With r2SCAN, we obtain for the GdO2 (110) surface (C2/m) (top layer O, then Gd, from the bulk band edges) a valence band maximum below the vacuum level of 5.0 eV.
Calculations on MoW3Au8 (Imm2) with MACE-MPA-0 (machine-learned potential) yield an ω_max(Γ) of the simulation cell of 164.5 cm⁻¹ and a ΔH_mix relative to MoAu2 (Cmcm) and WAu2 (Cmcm) of -3.747 meV/atom.
Calculations on HfLi2Cl6 (P-31c) with r2SCAN+rVV10 yield a magnitude of CQ(Cl) of 9.53 MHz and a highest zero-field quadrupole resonance frequency of the Cl nuclei of 4.77 MHz.
Calculations on AlPd6Ti5 (Cmmm) with r2SCAN yield a V/N of 15 A^3/atom.
With r2SCAN+rVV10, we obtain for a-Al-Si-Hf-Zr-O (cation ratio Al:Si:Hf:Zr = 39:31:21:9) (remark: a learned potential made the glass) a constant-volume specific heat (harmonic approximation, 100 K) of 0.174 J g⁻¹ K⁻¹, a constant-volume specific heat (harmonic approximation, 150 K) of 0.278 J g⁻¹ K⁻¹, a constant-volume specific heat (harmonic approximation, 200 K) of 0.366 J g⁻¹ K⁻¹, a constant-volume specific heat (harmonic approximation, 250 K) of 0.438 J g⁻¹ K⁻¹, a constant-volume specific heat (harmonic approximation, 300 K) of 0.494 J g⁻¹ K⁻¹ and a constant-volume specific heat (harmonic approximation, 400 K) of 0.573 J g⁻¹ K⁻¹.
Calculations on ordered In0.25Al0.75Sb (P-43m) with r2SCAN+rVV10 yield a mean on-site interatomic force constant (IFC) for In of 125 N/m, a mean on-site interatomic force constant (IFC) for Al of 128 N/m and a mean on-site interatomic force constant (IFC) for Sb of 143 N/m.
Calculations on Ni5Ca6O15 (P2_1) (at 600 K) with r2SCAN+U yield a median speed of the phonons responsible for heat conduction along the easiest heat-flow direction of 3.2 km/s and a median relaxation time of heat-carrying phonons along the highest-κ direction of 1.7 ps.
Calculations on a neutral Co antisite on the Pt site (Co_Pt) (next to 6 Co, 2 Pt and 4 Ta) in Pt2Co4TaTi (Pmm2) (32-atom cell, from the pure elements) with r2SCAN+rVV10 (remark: doubtful) yield an E_f of 0.7 eV.
Calculations on pyrite-type MgSe2 (Pa-3) with r2SCAN yield a principal EFG component Vzz at the Mg site of 0.23 ×10²¹ V/m², a ηQ(Mg) of 0.00, a magnitude of CQ(Mg) of 1.12 MHz, a highest zero-field quadrupole resonance frequency of the Mg nuclei of 0.336 MHz, a principal EFG component Vzz at the Se site of 55.8 ×10²¹ V/m² and a ηQ(Se) of 0.00.
Calculations on LaRh2O6 (P-31m) with r2SCAN yield an oxygen 2p occupation number per atom of 4.8 and a normalized first moment of the occupied O 2p projected density of states about the VBM of -3.57 eV.
With r2SCAN+U+rVV10, we obtain for Cs2GaVCl6 (Fm-3m) a splitting between the top valence band and the next same-spin band of 0.35 eV.
Calculations on a neutral C vacancy (V_C) in La2Si4CN6 (Pnma) (C-rich) with r2SCAN (remark: Another defect let the crystal relax to a form that is 2 meV per atom lower, so the crystal is unstable at 0 K, and these numbers are for the undistorted form) yield a variation of the total magnetic moment of 0.0 μB.
Calculations on Ni3Co2 (C2/m) with r2SCAN with spin–orbit coupling yield a magnetocrystalline anisotropy constant of 0.87 MJ/m³, a MCA energy of 0.058 meV per magnetic atom, an anisotropy field of 1.7 T, a κ (magnetic hardness) of 0.82, an upper limit of the energy product of 320 kJ/m³ and a total spin magnetisation (μ₀M_spin) of 1.27 T. In the lab, Co0.4Ni0.6 (alloy, Fm-3m) shows a magnetic anisotropy constant of -0.0074 MJ/m³ (293 K, K1; composition in %). In the lab, Ni0.6Co0.4 (alloy, fcc, Fm-3m) shows a saturation magnetisation of 1.16 T.
With rVV10, we obtain for VS2 (P6_3mc) (remark: without LO-TO splitting) a highest optical phonon frequency at Γ of 413 cm⁻¹. As measured, VS2 (P-3m1) has a highest zone-centre phonon of 390 cm⁻¹ (powder, 5 K, far-infrared absorption in a CsI pellet).
Calculations on PbSnGe2Te6 (P312) (+1% biaxial strain in the (0001) plane, other dimensions held) with mBEEF yield a calculated band-gap energy of 0.0 eV.
Calculations on Cs2SiH6 (Fm-3m) with r2SCAN yield a formation energy of -0.3 eV/atom.